In experiments on CuO (C2/c), the volume is 10.13 Å³/atom (diffraction). LDA gives copper(II) oxide (CuO) (space group No. 131) a mean atomic volume of 10 A^3/atom.
r2SCAN predicts that Cd₂O₃H₂ (space group No. 164) has an ε_inf of 3.96.
r2SCAN+rVV10 predicts that Pu₃InNa₃Se₈ (space group No. 166) has a calculated band gap of 0.0 eV.
r2SCAN gives Cu₃Bi on top of amorphous ZrO₂ (remark: a learned potential made the glass) a Φm of the separated electrode of 4.121 eV and a work of separation with slabs frozen at the interface geometry of 0.249 J m-2.
r2SCAN gives Fe₂Ge (space group No. 139) an absorptive part of the interband relative permittivity at 0.5 eV of 33, an absorptive part of the interband relative permittivity at 0.75 eV of 41, an absorptive part of the interband relative permittivity at 1 eV of 27, an absorptive part of the interband relative permittivity at 1.25 eV of 26, an absorptive part of the interband relative permittivity at 1.5 eV of 21 and an absorptive part of the interband relative permittivity at 2 eV of 16.
HSE06 predicts that RbMnSbCl6 (space group P312) has a calculated minimum direct band gap of 4.34 eV and a calculated energy gap including spin-orbit interaction of 4.02 eV.
r2SCAN predicts that WTaTlO₆ (space group No. 46) has a mean atomic volume of 16 A^3/atom.
r2SCAN gives Pt₃NiSi₄ (space group No. 11) a superconducting gap Δ of 0.018 meV, a superconducting London penetration depth of 52 nm, a coherence length ξ of 5600 nm, an electronic heat capacity coefficient renormalised by electron-phonon coupling of 6.4 mJ/(K² mol of formula units), a total density of states at EF (spin up + spin down) of 0.25 per eV per atom and a plasma frequency of 4.4 eV.
r2SCAN+U gives nickel(II) metaphosphate (NiP₂O₆) (space group No. 15) a per-atom electron population of the occupied Ni(3d) states of 8.2, a Ni 3d-band center vs. VBM (occupied states) of -1.92 eV, a per-atom electron population of the occupied P(3p) states of 1.1, a P 3p-band center vs. VBM (occupied states) of -6.12 eV, a per-atom electron population of the occupied O(2p) states of 5.1 and an O 2p-band center vs. VBM (occupied states) of -3.33 eV.
r2SCAN gives PdNiCs₄SbP₃ (space group No. 38) a r2SCAN electronic dielectric constant of 7.12.
r2SCAN predicts that Sr3LaRh8 (space group R3m) has an ωp of 4.12 eV, a Fermi velocity vF (rms) of 3.43 ×10⁵ m/s, a product of resistivity and mean free path of 11.2 ×10⁻¹⁶ Ω m², a smallest principal plasma frequency of 3.95 eV, a highest plasma frequency ωp in any direction of 4.20 eV and an electrical resistivity times electron mean free path (ρ·λ) for transport along the best axis of 10.7 ×10⁻¹⁶ Ω m².
r2SCAN+rVV10 predicts that C6H10Cl6N4Sn (space group P21/c) has a per-atom electron population of the occupied N(2p) states of 3.6, a N 2p-band center vs. VBM (occupied states) of -6.35 eV, a per-atom electron population of the occupied H(1s) states of 0.6, a H 1s-band center vs. VBM (occupied states) of -6.98 eV, a per-atom electron population of the occupied Cl(3p) states of 5.5 and a Cl 3p-band center vs. VBM (occupied states) of -1.42 eV.
HSE06 gives the (310) surface of Cd2ZnTe2Se (space group Cmc21) (ending in CdTe over CdZnTeSe, from the bulk band edges) a VBM depth below vacuum of 5.9 eV.
r2SCAN + spin-orbit coupling gives mobile holes (h⁺) in Zr₂Ca₃O₇ (space group No. 63) a Seebeck coefficient (1e+18 cm⁻³ doping, 600 K) of 780 uV/K, a Seebeck coefficient (1e+19 cm⁻³ doping, 600 K) of 582 uV/K, a Seebeck coefficient (1e+20 cm⁻³ doping, 600 K) of 385 uV/K and a Seebeck coefficient (1e+21 cm⁻³ doping, 600 K) of 197 uV/K.
r2SCAN gives MnMoB₂ (space group No. 38) a 4d-projected local density of states at the Fermi level per eV per molybdenum atom of 0.44, a 3d-projected local density of states at the Fermi level per eV per manganese atom of 0.32 and a 2p-projected local density of states at the Fermi level per eV per boron atom of 0.050.
r2SCAN predicts that Ga₃Co₂Ca₃ (space group No. 12) has a maximum sphere-projected spin moment of 1.37 Bohr magnetons.
rigid-ion Morse (force field) gives MgAl2GeO6 (space group R3) (remark: without LO-TO splitting) a maximum zone-center phonon frequency (no LO-TO splitting) of 886 cm-1.
r2SCAN+U predicts that NiV2(NH3)2O6 (space group Pnma) has a calculated minimum direct band gap of 2.03 eV.
optB88-vdW predicts that Li3MnO4 (space group Pmn21) (remark: doubtful: it includes the strain energy of another functional's geometry) has an enthalpy of formation of -2.2 eV/atom.
r2SCAN predicts that Ga₅IrY (space group No. 123) has a DOS at EF with SOC of 0.25 per eV per atom.
r2SCAN+U predicts that K2Fe3(P2O7)2·2H2O (space group P21/c) has a magnetization M of 0.0 μB/atom.
r2SCAN+rVV10 gives amorphous Si60La40 oxide (remark: a learned potential made the glass; this method failed its lab check; its conductivities tend to be low) an AF thermal conductivity at 600 K of 0.738 W/(m K).
r2SCAN gives GaPt₈Si₂ (space group No. 12) a real part ε1 of the complex permittivity for 633 nm light of -9.0 and an imaginary part of the dielectric function at 633 nm of 22.
r2SCAN gives Al₂InAs₃ (space group No. 44) an enthalpy of formation of -0.5 eV/atom.